HSE06 hybrid DFT predicts that Sr₂CuF₆ [Cmce] (uniaxial strain ε = -1% along [100]) has a magnetization M of 0.11 μB/atom. r²SCAN+rVV10 predicts that C₁₂H₂₀Ca₂CuN₆O₂₂ [P-1] has a formation energy relative to the convex hull of 253 meV/atom, a cohesive energy Ec of 4.69 eV/atom and a theoretical density of 2.10 g cm⁻³. r²SCAN+rVV10 predicts that C₂₈H₈F₁₀S₄ [P-1] has an average Bader charge of C of 0.18 e, an average Bader charge of H of 0.09 e, an average Bader charge of S of 0.26 e and an average Bader charge of F of -0.67 e. r²SCAN + spin-orbit coupling predicts that C₂₀H₁₇O₂P [Cc] has a SOC-induced valence-band spin splitting of 0.00 meV and a SOC-induced conduction-band spin splitting of 0.00 meV. r²SCAN+rVV10 predicts that FeTaTe₄ [C2/m] has a minimum Fe–Te interatomic distance of 2.63 Å and a minimum Ta–Te interatomic distance of 2.66 Å. r²SCAN+rVV10 gives TlHgF₆ [P-1] an effective mass of holes at an angle of 11° to [011] of 4.4 m₀, an effective mass of holes at an angle of 24° to [11−1] of 9.8 m₀ and an effective mass of holes at an angle of 17° to [1−11] of 13 m₀. r²SCAN+rVV10 predicts that Rb2KInSb2 [Ibam] has a Vzz at the Sb nucleus of -26.3 ×10²¹ V/m², a Sb-site field-gradient asymmetry parameter of 0.14, a Sb quadrupolar coupling magnitude of 345 MHz and a max. NQR freq. (Sb) of 103 MHz. r²SCAN+rVV10 predicts that Ca₃TeSe₂ [Immm] has a minimum Ca–Se interatomic distance of 2.94 Å and a minimum Ca–Te interatomic distance of 3.04 Å. r2SCAN meta-GGA predicts that the (10-14) surface of Hf5N2 [R-3m] has a surface energy σ of 2.00 J/m². HSE06 hybrid DFT predicts that Ir3Ge [I4/mcm] has a bulk modulus K of 323 GPa. vdW-DF-cx gives lacunar spinel GaV₄Se₈ [F-43m] a calculated energy gap of 0.00 eV. In the lab, it shows a band gap of 0.17 eV (cubic lacunar spinel, single crystal, 300 K, infrared reflectivity). r²SCAN+rVV10 with HSE06 band edges gives Ni (001)/AlN (11−20) a Schottky barrier Φn of 2.98 eV. r²SCAN+D3(BJ) gives NbSnS₄ [C2/m] a near-Fermi-level density of states (DOS, window half-width ≈ 0.2 eV) of 0.423 states/eV per atom. r²SCAN+rVV10 predicts that ordered InSe₀.₇₅S₀.₂₅ [P6₃mc] (T = 600 K) has a lattice thermal conductivity (kL) of 3.3 W/(m·K), a kL (no isotope scattering) of 3.3 W/(m·K), a lattice thermal conductivity at a grain size of 100 nm of 2.3 W/(m·K), a lattice thermal diffusivity αL of 2.3 mm²/s, a ρc_v of 1.42 MJ/(m³ K) and a heat-capacity-weighted anharmonic phonon linewidth as a percentage of frequency of 2.1. r2SCAN meta-GGA gives TiPt7Ge2 [I4/mmm] a N_3d(EF) of Ti in states/(eV·Ti atom) of 0.43, a N_5d(EF) of Pt in states/(eV·Pt atom) of 0.24, a N_4s(EF) of Ge in states/(eV·Ge atom) of 0.039 and a N_4p(EF) of Ge in states/(eV·Ge atom) of 0.23. r2SCAN meta-GGA predicts that ordered In₀.₇₅Al₀.₂₅Sb [Pm] (cell parameters taken from Ga₃AlSb₄) (remark: without LO-TO splitting) has a highest-frequency Γ mode without LO–TO splitting of 368 cm^-1.